| Compound | Space group | System | Theory | Result | experiment |
|---|---|---|---|---|---|
| PdRuHfSi$_2$ | I$\bar{4}$m2 | - | PBEsol | lowest optical phonon at the zone centre (negative if imaginary) 93.99 cm⁻¹; mean linear thermal expansion coefficient at 300 K 8.322 10⁻⁶/K; mean Grüneisen parameter at 300 K 2.054; heat capacity at constant pressure at 300 K 113.05 J/(mol K); entropy at 298.15 K 148.00 J/(mol K) | - |
| NbTiC$_2$ | P4/mmm | - | PET-OMAD-S (machine-learned potential) | lowest optical phonon at the zone centre (negative if imaginary) 248.6 cm⁻¹; mean linear thermal expansion coefficient at 300 K 7.277 10⁻⁶/K; thermal expansion coefficient across the c axis at 300 K 7.510 10⁻⁶/K; thermal expansion coefficient along the c axis at 300 K 6.811 10⁻⁶/K; mean Grüneisen parameter at 300 K 1.964; heat capacity at constant pressure at 300 K 72.92 J/(mol K) | - |
| ZrPtGe | F-43m | - | PET-OMAD-S (machine-learned potential) | lowest optical phonon at the zone centre (negative if imaginary) 177.2 cm⁻¹; mean linear thermal expansion coefficient at 300 K 6.578 10⁻⁶/K; mean Grüneisen parameter at 300 K 1.459; heat capacity at constant pressure at 300 K 71.43 J/(mol K); entropy at 298.15 K 101.61 J/(mol K) | - |
| fluorite-type ScH$_2$ | - | - | PBEsol | lowest optical phonon at the zone centre (negative if imaginary) 1022 cm⁻¹; mean linear thermal expansion coefficient at 300 K 6.086 10⁻⁶/K; mean Grüneisen parameter at 300 K 0.990; heat capacity at constant pressure at 300 K 30.39 J/(mol K); entropy at 298.15 K 28.089 J/(mol K) | - |
| cubic Laves phase Al$_2$La | Fd$\bar{3}$m | - | PBEsol | lowest optical phonon at the zone centre (negative if imaginary) 106.9 cm⁻¹; mean linear thermal expansion coefficient at 300 K 11.43 10⁻⁶/K; mean Grüneisen parameter at 300 K 1.363; heat capacity at constant pressure at 300 K 72.15 J/(mol K); entropy at 298.15 K 96.99 J/(mol K) | heat capacity 73.71 J/(mol K) (298 K), standard entropy 23.6 cal/(mol K) (298 K) |
| antifluorite Na$_2$O | - | under an applied pressure of 5 GPa | PET-OMAD-S (machine-learned potential) | lowest optical phonon at the zone centre (negative if imaginary) 266.8 cm⁻¹; mean linear thermal expansion coefficient at 300 K 16.34 10⁻⁶/K; mean Grüneisen parameter at 300 K 1.192; heat capacity at constant pressure at 300 K 66.30 J/(mol K); entropy at 298.15 K 68.49 J/(mol K) | Na2O (Fm-3m) at ambient pressure: heat capacity 69.1 J/(mol K) (298 K), standard entropy 75.1 J/(mol K) (298 K) |
| TiHf$_3$N$_4$ | P4/mmm | - | PBEsol | lowest optical phonon at the zone centre (negative if imaginary) 105.2 cm⁻¹; mean linear thermal expansion coefficient at 300 K 6.418 10⁻⁶/K; thermal expansion coefficient across the c axis at 300 K 6.992 10⁻⁶/K; thermal expansion coefficient along the c axis at 300 K 5.269 10⁻⁶/K; mean Grüneisen parameter at 300 K 1.840; heat capacity at constant pressure at 300 K 159.20 J/(mol K) | - |
| GaScIn2N4 | R-3m | - | PBEsol | lowest optical phonon at the zone centre (negative if imaginary) 88.33 cm⁻¹; mean linear thermal expansion coefficient at 300 K 11.63 10⁻⁶/K; thermal expansion coefficient across the c axis at 300 K 12.15 10⁻⁶/K; thermal expansion coefficient along the c axis at 300 K 10.58 10⁻⁶/K; mean Grüneisen parameter at 300 K 2.301; heat capacity at constant pressure at 300 K 167.76 J/(mol K) | - |
| Lu | P63/mmc | at 1 GPa | PET-OMAD-S (machine-learned potential) | lowest optical phonon at the zone centre (negative if imaginary) 66.45 cm⁻¹; mean linear thermal expansion coefficient at 300 K 9.135 10⁻⁶/K; mean Grüneisen parameter at 300 K 0.910; heat capacity at constant pressure at 300 K 24.76 J/(mol K); entropy at 298.15 K 48.80 J/(mol K) | Lu (P63/mmc) at ambient pressure: heat capacity 26.86 J/(mol K) (298.15 K); Lu (hcp, P63/mmc) at ambient pressure: linear thermal expansion coefficient 9.9 10⁻⁶/K (298 K), Grüneisen parameter 1.15; Lu (hexagonal, P63/mmc) at ambient pressure: standard entropy 51 J/(mol K) (298 K) |
| Cu$_2$KSe$_2$ | I4/mmm | - | PET-OMAD-S (machine-learned potential) | lowest optical phonon at the zone centre (negative if imaginary) 85.24 cm⁻¹; mean linear thermal expansion coefficient at 300 K 28.14 10⁻⁶/K; mean Grüneisen parameter at 300 K 1.622; heat capacity at constant pressure at 300 K 125.55 J/(mol K); entropy at 298.15 K 203.80 J/(mol K) | - |
| Rh$_2$SrP$_2$ | I4/mmm | - | PBEsol | lowest optical phonon at the zone centre (negative if imaginary) 98.96 cm⁻¹; mean linear thermal expansion coefficient at 300 K 11.69 10⁻⁶/K; mean Grüneisen parameter at 300 K 1.437; heat capacity at constant pressure at 300 K 117.70 J/(mol K); entropy at 298.15 K 158.35 J/(mol K) | - |
| anti-La2O3-type Mg$_3$Sb$_2$ | - | - | PET-OMAD-S (machine-learned potential) | lowest optical phonon at the zone centre (negative if imaginary) 75.54 cm⁻¹; mean linear thermal expansion coefficient at 300 K 20.06 10⁻⁶/K; thermal expansion coefficient across the c axis at 300 K 15.73 10⁻⁶/K; thermal expansion coefficient along the c axis at 300 K 28.72 10⁻⁶/K; mean Grüneisen parameter at 300 K 1.741; heat capacity at constant pressure at 300 K 122.15 J/(mol K) | linear thermal expansion coefficient 22.3 10⁻⁶/K (polycrystal, 300 to 773 K, dilatometry), linear thermal expansion coefficient 18.8 10⁻⁶/K (trigonal, CaAl2Si2-type, in the basal plane, 299 to 770 K, multi-temperature synchrotron powder XRD), linear thermal expansion coefficient 24.2 10⁻⁶/K (trigonal, CaAl2Si2-type, along c, 299 to 770 K, multi-temperature synchrotron powder XRD), heat capacity 120 J/(mol K) (290 to 373 K) |
| xenotime-type LuPO$_4$ | - | under an applied pressure of 12 GPa | PET-OMAD-S (machine-learned potential) | lowest optical phonon at the zone centre (negative if imaginary) 123.1 cm⁻¹; mean linear thermal expansion coefficient at 300 K 0.039 10⁻⁶/K; mean Grüneisen parameter at 300 K 0.010; heat capacity at constant pressure at 300 K 100.68 J/(mol K); entropy at 298.15 K 100.56 J/(mol K) | LuPO4 (I41/amd) at ambient pressure: heat capacity 99.72 J/(mol K) (298.15 K, fit to adiabatic and drop calorimetry), standard entropy 99.72 J/(mol K) (298.15 K, adiabatic calorimetry); LuPO4 (zircon, I41/amd) at ambient pressure: linear thermal expansion coefficient 6.44 10⁻⁶/K (298 to 1273 K, average over axes, high-temperature XRD) |
| Ni$_2$CaSi$_2$ | I4/mmm | - | PET-OMAD-S (machine-learned potential) | lowest optical phonon at the zone centre (negative if imaginary) 135.7 cm⁻¹; mean linear thermal expansion coefficient at 300 K 13.27 10⁻⁶/K; mean Grüneisen parameter at 300 K 1.729; heat capacity at constant pressure at 300 K 113.45 J/(mol K); entropy at 298.15 K 131.80 J/(mol K) | - |
| half-Heusler MgCuBi | F-43m | - | PET-OMAD-S (machine-learned potential) | lowest optical phonon at the zone centre (negative if imaginary) 139.2 cm⁻¹; mean linear thermal expansion coefficient at 300 K 21.49 10⁻⁶/K; mean Grüneisen parameter at 300 K 2.025; heat capacity at constant pressure at 300 K 74.70 J/(mol K); entropy at 298.15 K 116.73 J/(mol K) | - |
| scheelite-type BaMoO4 | I41/a | at 3 GPa | PBEsol | lowest optical phonon at the zone centre (negative if imaginary) 72.14 cm⁻¹; mean linear thermal expansion coefficient at 300 K 9.398 10⁻⁶/K; mean Grüneisen parameter at 300 K 1.052; heat capacity at constant pressure at 300 K 116.76 J/(mol K); entropy at 298.15 K 145.44 J/(mol K) | BaMoO4 (I41/a) at ambient pressure: linear thermal expansion coefficient 8.53 10⁻⁶/K (powder, 298 to 1273 K, high-temperature X-ray diffraction), heat capacity 114.7 J/(mol K) (298 K), standard entropy 144.3 J/(mol K) (298 K) |
| ZrHg3 | Pm-3m | - | PET-OMAD-S (machine-learned potential) | lowest optical phonon at the zone centre (negative if imaginary) 58.37 cm⁻¹; mean linear thermal expansion coefficient at 300 K 15.77 10⁻⁶/K; mean Grüneisen parameter at 300 K 2.452; heat capacity at constant pressure at 300 K 101.64 J/(mol K); entropy at 298.15 K 203.12 J/(mol K) | - |
| HgZnSe2 | R3m | - | PET-OMAD-S (machine-learned potential) | lowest optical phonon at the zone centre (negative if imaginary) 31.33 cm⁻¹; mean linear thermal expansion coefficient at 300 K 4.261 10⁻⁶/K; mean Grüneisen parameter at 300 K 0.446; heat capacity at constant pressure at 300 K 96.28 J/(mol K); entropy at 298.15 K 173.52 J/(mol K) | - |
| Al$_3$NAs$_2$ | I$\bar{4}$m2 | - | PET-OMAD-S (machine-learned potential) | lowest optical phonon at the zone centre (negative if imaginary) 84.04 cm⁻¹; mean linear thermal expansion coefficient at 300 K 7.712 10⁻⁶/K; mean Grüneisen parameter at 300 K 1.067; heat capacity at constant pressure at 300 K 126.48 J/(mol K); entropy at 298.15 K 139.08 J/(mol K) | - |
| beta-LuBO$_3$ | - | - | PBEsol | lowest optical phonon at the zone centre (negative if imaginary) 97.52 cm⁻¹; mean linear thermal expansion coefficient at 300 K 2.197 10⁻⁶/K; mean Grüneisen parameter at 300 K 0.404; heat capacity at constant pressure at 300 K 82.50 J/(mol K); entropy at 298.15 K 90.25 J/(mol K) | linear thermal expansion coefficient -0.33 10⁻⁶/K (in the basal plane, 293 K, high-temperature powder XRD) |
| NiAs-type VP | - | - | PET-OMAD-S (machine-learned potential) | lowest optical phonon at the zone centre (negative if imaginary) 262.8 cm⁻¹; mean linear thermal expansion coefficient at 300 K 8.289 10⁻⁶/K; thermal expansion coefficient across the c axis at 300 K 11.08 10⁻⁶/K; thermal expansion coefficient along the c axis at 300 K 2.697 10⁻⁶/K; mean Grüneisen parameter at 300 K 1.483; heat capacity at constant pressure at 300 K 42.22 J/(mol K) | - |
| BeCd$_2$Se$_3$ | I$\bar{4}$m2 | - | PET-OMAD-S (machine-learned potential) | lowest optical phonon at the zone centre (negative if imaginary) 39.28 cm⁻¹; mean linear thermal expansion coefficient at 300 K 5.776 10⁻⁶/K; mean Grüneisen parameter at 300 K 0.623; heat capacity at constant pressure at 300 K 138.72 J/(mol K); entropy at 298.15 K 217.68 J/(mol K) | - |
| half-Heusler SnPtTi | - | - | PET-OMAD-S (machine-learned potential) | lowest optical phonon at the zone centre (negative if imaginary) 184.3 cm⁻¹; mean linear thermal expansion coefficient at 300 K 7.690 10⁻⁶/K; mean Grüneisen parameter at 300 K 1.648; heat capacity at constant pressure at 300 K 71.34 J/(mol K); entropy at 298.15 K 101.82 J/(mol K) | - |
| Ga$_2$PSb | P3m1 | - | PET-OMAD-S (machine-learned potential) | lowest optical phonon at the zone centre (negative if imaginary) 51.88 cm⁻¹; mean linear thermal expansion coefficient at 300 K 6.434 10⁻⁶/K; thermal expansion coefficient across the c axis at 300 K 11.07 10⁻⁶/K; thermal expansion coefficient along the c axis at 300 K -2.830 10⁻⁶/K; mean Grüneisen parameter at 300 K 0.735; heat capacity at constant pressure at 300 K 92.68 J/(mol K) | - |